DFT results

With DFT-r2SCAN, we obtain for LaNiGaN in P4/nmm an E_hull of 50 meV/atom, a cohesive energy (E_coh) of 4.97 eV atom⁻¹, a DOS at EF of 0.34 per eV per atom, an unrenormalized Sommerfeld coefficient γ0 of 3.20 mJ/(mol K²) and a ρ of 7.24 g cm⁻³.
With DFT-r2SCAN, we obtain for hexagonal Ni3FeMo2 in P6_3/mmc, No. 194 an E_hull of 84 meV/atom, a cohesive energy (E_coh) of 4.98 eV atom⁻¹, a DOS at EF of 0.61 per eV per atom, an unrenormalized Sommerfeld coefficient γ0 of 8.70 mJ/(mol K²) and a ρ of 9.50 g cm⁻³.
Calculations on orthorhombic AuAg3Pd2 in Cmmm, No. 65 with DFT-r2SCAN yield an E_hull of 5 meV/atom, a cohesive energy (E_coh) of 3.47 eV atom⁻¹, a DOS at EF of 0.30 per eV per atom, an unrenormalized Sommerfeld coefficient γ0 of 4.26 mJ/(mol K²), a ρ of 12.35 g cm⁻³ and a SOC-corrected formation energy of -0.100 eV atom⁻¹.
Calculations on rhombohedral Ti5CO2N2 in R-3m, No. 166 with DFT-r2SCAN yield an E_hull of 45 meV/atom, a cohesive energy (E_coh) of 6.71 eV atom⁻¹, a DOS at EF of 0.51 per eV per atom, an unrenormalized Sommerfeld coefficient γ0 of 12.0 mJ/(mol K²) and a ρ of 5.30 g cm⁻³.
With DFT-r2SCAN, we obtain for Y2Fe12As7 in P-6 an E_hull of 99 meV/atom, a cohesive energy (E_coh) of 4.32 eV atom⁻¹, a DOS at EF of 0.52 per eV per atom, an unrenormalized Sommerfeld coefficient γ0 of 25.8 mJ/(mol K²) and a ρ of 7.29 g cm⁻³.
Calculations on RhPtIn in P63/mmc with DFT-r2SCAN yield an E_hull of 105 meV/atom, a cohesive energy (E_coh) of 4.84 eV atom⁻¹, a DOS at EF of 0.65 per eV per atom, an unrenormalized Sommerfeld coefficient γ0 of 4.59 mJ/(mol K²), a ρ of 14.06 g cm⁻³ and a SOC-corrected formation energy of -0.319 eV atom⁻¹.
With DFT-r2SCAN, we obtain for cubic Ru2MnV in Fm-3m, No. 225 an E_hull of 0.0 meV/atom, a cohesive energy (E_coh) of 5.41 eV atom⁻¹, a DOS at EF of 0.62 per eV per atom, an unrenormalized Sommerfeld coefficient γ0 of 5.80 mJ/(mol K²) and a ρ of 9.53 g cm⁻³.
With DFT-r2SCAN, we obtain for V4W3Cr2 in C2/m an E_hull of 53 meV/atom, a cohesive energy (E_coh) of 5.51 eV atom⁻¹, a DOS at EF of 0.73 per eV per atom, an unrenormalized Sommerfeld coefficient γ0 of 15.48 mJ/(mol K²), a ρ of 11.61 g cm⁻³ and a SOC-corrected formation energy of 0.004 eV atom⁻¹.
Calculations on tetragonal Zn2Ni9W in P4/mmm, No. 123 with DFT-r2SCAN yield an E_hull of 7 meV/atom, a cohesive energy (E_coh) of 4.52 eV atom⁻¹, a DOS at EF of 0.47 per eV per atom, an unrenormalized Sommerfeld coefficient γ0 of 13.3 mJ/(mol K²), a ρ of 10.42 g cm⁻³ and a SOC-corrected formation energy of -0.118 eV atom⁻¹.
Calculations on Pd4AlSn in Pnma with DFT-r2SCAN yield an E_hull of 29 meV/atom, a cohesive energy (E_coh) of 4.52 eV atom⁻¹, a DOS at EF of 0.33 per eV per atom, an unrenormalized Sommerfeld coefficient γ0 of 4.68 mJ/(mol K²), a ρ of 9.98 g cm⁻³ and a SOC-corrected formation energy of -0.643 eV atom⁻¹.
Calculations on tetragonal CoVSrAs2 in I-4m2, No. 119 with DFT-r2SCAN yield an E_hull of 39 meV/atom, a cohesive energy (E_coh) of 4.13 eV atom⁻¹, a DOS at EF of 0.45 per eV per atom, an unrenormalized Sommerfeld coefficient γ0 of 5.25 mJ/(mol K²) and a ρ of 5.76 g cm⁻³.
With DFT-r2SCAN, we obtain for PaCu4Si3 in P4/mmm an E_hull of 0.0 meV/atom, a cohesive energy (E_coh) of 4.81 eV atom⁻¹, a DOS at EF of 0.48 per eV per atom, an unrenormalized Sommerfeld coefficient γ0 of 9.12 mJ/(mol K²), a ρ of 7.96 g cm⁻³ and a SOC-corrected formation energy of -0.319 eV atom⁻¹.
Calculations on orthorhombic NiPt2Ge in Fmmm, No. 69 with DFT-r2SCAN yield an E_hull of 16 meV/atom, a cohesive energy (E_coh) of 5.29 eV atom⁻¹, a DOS at EF of 0.25 per eV per atom, an unrenormalized Sommerfeld coefficient γ0 of 2.36 mJ/(mol K²), a ρ of 15.6 g cm⁻³ and a SOC-corrected formation energy of -0.294 eV atom⁻¹.
With DFT-r2SCAN, we obtain for tetragonal BiNi2Zr2 in P4/mbm, No. 127 an E_hull of 53 meV/atom, a cohesive energy (E_coh) of 5.01 eV atom⁻¹, a DOS at EF of 0.40 per eV per atom, an unrenormalized Sommerfeld coefficient γ0 of 4.65 mJ/(mol K²), a ρ of 9.46 g cm⁻³ and a SOC-corrected formation energy of -0.393 eV atom⁻¹.
Calculations on hexagonal Sn3La5O in P6_3/mcm, No. 193 with DFT-r2SCAN yield an E_hull of 42 meV/atom, a cohesive energy (E_coh) of 4.98 eV atom⁻¹, a DOS at EF of 0.47 per eV per atom, an unrenormalized Sommerfeld coefficient γ0 of 9.99 mJ/(mol K²), a ρ of 6.72 g cm⁻³ and a SOC-corrected formation energy of -1.394 eV atom⁻¹.
Calculations on monoclinic CuPt3Rh in P2_1/m, No. 11 with DFT-r2SCAN yield an E_hull of 89 meV/atom, a cohesive energy (E_coh) of 5.30 eV atom⁻¹, a DOS at EF of 1.23 per eV per atom, an unrenormalized Sommerfeld coefficient γ0 of 14.45 mJ/(mol K²), a ρ of 17.33 g cm⁻³ and a SOC-corrected formation energy of -0.023 eV atom⁻¹.
With DFT-r2SCAN, we obtain for tetragonal Sn2AgMgLa in I-4m2, No. 119 an E_hull of 41 meV/atom, a cohesive energy (E_coh) of 3.51 eV atom⁻¹, a DOS at EF of 0.64 per eV per atom, an unrenormalized Sommerfeld coefficient γ0 of 7.55 mJ/(mol K²), a ρ of 6.61 g cm⁻³ and a SOC-corrected formation energy of -0.504 eV atom⁻¹.
With DFT-r2SCAN, we obtain for hexagonal Bi2WHf6 in P-62m, No. 189 an E_hull of 64 meV/atom, a cohesive energy (E_coh) of 5.74 eV atom⁻¹, a DOS at EF of 0.57 per eV per atom, an unrenormalized Sommerfeld coefficient γ0 of 12.15 mJ/(mol K²), a ρ of 13.8 g cm⁻³ and a SOC-corrected formation energy of -0.082 eV atom⁻¹.
With DFT-r2SCAN, we obtain for Zr2CoRu5B2 in P4/mbm an E_hull of 0.0 meV/atom, a cohesive energy (E_coh) of 6.53 eV atom⁻¹, a DOS at EF of 0.41 per eV per atom, an unrenormalized Sommerfeld coefficient γ0 of 9.6 mJ/(mol K²) and a ρ of 9.68 g cm⁻³.
Calculations on cubic GaSr3O in Pm-3m, No. 221 with r²SCAN+rVV10 yield an E_hull of 21 meV/atom, a cohesive energy (E_coh) of 3.75 eV atom⁻¹, a DOS at EF of 0.43 per eV per atom, an unrenormalized Sommerfeld coefficient γ0 of 5.05 mJ/(mol K²) and a ρ of 4.37 g cm⁻³.
With DFT-r2SCAN, we obtain for monoclinic HfMgSc2P4 in P2/m, No. 10 an E_hull of 44 meV/atom, a cohesive energy (E_coh) of 5.07 eV atom⁻¹, a DOS at EF of 0.11 per eV per atom, an unrenormalized Sommerfeld coefficient γ0 of 2.16 mJ/(mol K²), a ρ of 4.63 g cm⁻³ and a SOC-corrected formation energy of -1.359 eV atom⁻¹.
With DFT-r2SCAN, we obtain for tetragonal U3Si in I4/mcm, No. 140 an E_hull of 5 meV/atom, a cohesive energy (E_coh) of 5.52 eV atom⁻¹, a DOS at EF of 1.56 per eV per atom, an unrenormalized Sommerfeld coefficient γ0 of 14.72 mJ/(mol K²), a ρ of 16.17 g cm⁻³ and a SOC-corrected formation energy of -0.264 eV atom⁻¹. Measurements on it find a density of 15.58 g/cm³ (ε, body-centred tetragonal, theoretical density) and a formation enthalpy of -100 kJ/mol (fluorine bomb calorimetry).
With DFT-r2SCAN, we obtain for tetragonal Al5HfMg2 in I4/mmm, No. 139 an E_hull of 46 meV/atom, a cohesive energy (E_coh) of 3.65 eV atom⁻¹, a DOS at EF of 0.34 per eV per atom, an unrenormalized Sommerfeld coefficient γ0 of 6.40 mJ/(mol K²), a ρ of 4.25 g cm⁻³ and a SOC-corrected formation energy of -0.181 eV atom⁻¹.
Calculations on Y3RhAu2In3 in P-62m with DFT-r2SCAN yield an E_hull of 0.0 meV/atom, a cohesive energy (E_coh) of 4.42 eV atom⁻¹, a DOS at EF of 0.54 per eV per atom, an unrenormalized Sommerfeld coefficient γ0 of 11.52 mJ/(mol K²), a ρ of 9.20 g cm⁻³ and a SOC-corrected formation energy of -0.906 eV atom⁻¹.